| Formula | Space group | Case | Method | Remark | Result | experimental value |
|---|---|---|---|---|---|---|
| Y$_3$Au$_7$Ge$_4$ | C2/m | - | DFT (r2SCAN) | - | states at the Fermi level per eV per atom of its element (Y 4d) 0.44; states at the Fermi level per eV per atom of its element (Au 5d) 0.072; states at the Fermi level per eV per atom of its element (Ge 4s) 0.027; states at the Fermi level per eV per atom of its element (Ge 4p) 0.25 | - |
| C16H12O | P-1 | - | r2SCAN+rVV10 | - | electron density of states mass 3.1 m_e; effective density of conduction states at 300 K 1.4e+20 per cm³; distance to the next conduction band 0.20 eV; hole mass 4.4 m_e; hole density of states mass 3.5 m_e; effective density of valence states at 300 K 1.7e+20 per cm³ | - |
| SrAu$_2$Al$_2$ | I4/mmm | - | DFT (r2SCAN) | - | elastic constant (C11) 118 GPa; elastic constant (C12) 30.6 GPa; elastic constant (C13) 64.7 GPa; elastic constant (C33) 103 GPa; elastic constant (C44) 16.1 GPa; elastic constant (C66) 19.6 GPa | - |
| Rb$_3$Ru$_2$O$_6$ | R3 | Mössbauer hyperfine parameters of 99Ru | DFT (r2SCAN) | - | mean isomer shift against Ru metal -0.11 mm/s | - |
| C15 HfV2 | Fd-3m | - | HSEsol | - | isotropic shear modulus 63.1 GPa; isotropic Young's modulus 163 GPa; isotropic Poisson's ratio 0.293; elastic constant C11 214 GPa; elastic constant C12 72.2 GPa; elastic constant C13 95.8 GPa | Poisson's ratio = 0.37 (300 K, ultrasonic), C11 = 128 GPa (Laves C15, 200 K), C12 = 102 GPa (Laves C15, 200 K) |
| (110)-oriented Ag$_4$SbSe$_4$ surface | C2/m | 14.7 Å thick film | hybrid DFT (HSE06) | - | computed band gap 0.00 eV | - |
| NbSe5 | Cmcm | - | r2SCAN+rVV10 | - | states at the Fermi level 0.24 per eV per atom | - |
| LiBC | P6$_3$/mmc | - | r2SCAN shifted to the HSE06 gap | - | refractive index at 589 nm (across c) 5.47; refractive index at 589 nm (along c) 3.94 | - |
| In$_4$(P$_2$S$_6$)$_3$ | P2$_1$/c | - | HSEsol | - | computed least direct gap 2.61 eV | - |
| La$_4$PtPS$_2$ | P2/m | - | r2SCAN+rVV10 | - | absorption of a small sphere in water (400 to 700 nm) 11 μm²/μm³; absorption of a small sphere in water (700 to 1350 nm) 15 μm²/μm³ | - |
| GaSb$_{0.75}$As$_{0.25}$/Ga$_{0.9375}$In$_{0.0625}$Sb heterostructure, pseudomorphic on InAs(110) | - | - | HSE06 + spin-orbit coupling | - | electron barrier from the first layer into the second 0.347 eV; hole barrier from the first layer into the second -0.127 eV; computed first layer's gap 0.314 eV; computed second layer's gap 0.534 eV | - |
| SrCaLa$_2$ | R3m | - | DFT (r2SCAN) | - | states at the Fermi level 0.79 per eV per atom | - |
| K$_3$ReO$_4$ | I-42m | - | DFT (r2SCAN) | - | field gradient Vzz (Re) 70.5 ×10²¹ V/m²; field gradient's asymmetry (Re) 0.00; quadrupole coupling size (Re) 3307 MHz; highest NQR line (Re) 992 MHz; field gradient Vzz (O) 6.90 ×10²¹ V/m²; field gradient's asymmetry (O) 0.02 | - |
| HfAuGa | P-6m2 | - | PBEsol + spin-orbit coupling | - | plasma energy 2.6 eV; root mean square Fermi speed 0.37 ×10⁶ m/s; coupling weighted logarithmic mean phonon energy 11 meV; coupling weighted root mean square phonon energy 13 meV; lambda times mean square phonon energy 49 meV²; phonon energy below which half of lambda lies 11 meV | - |
| Ba$_2$YFe$_3$O$_8$ | P4/mmm | - | GAM | - | density of states within about 0.4 eV of the Fermi level 0.258 states/eV per atom; spin polarisation near the Fermi level -52.52 %; largest spin moment on one atom 3.919 μB | ordered moment = 3.49 μB (for Fe, 295 K, neutron powder diffraction) |
| anti-CdI2-type Ta$_2$C | - | isolated Ag impurity | DFT (r2SCAN) | it replaces Ta; with a chemical potential of -0.64 eV for the replaced atom | heat of solution from its element 3.28 eV | - |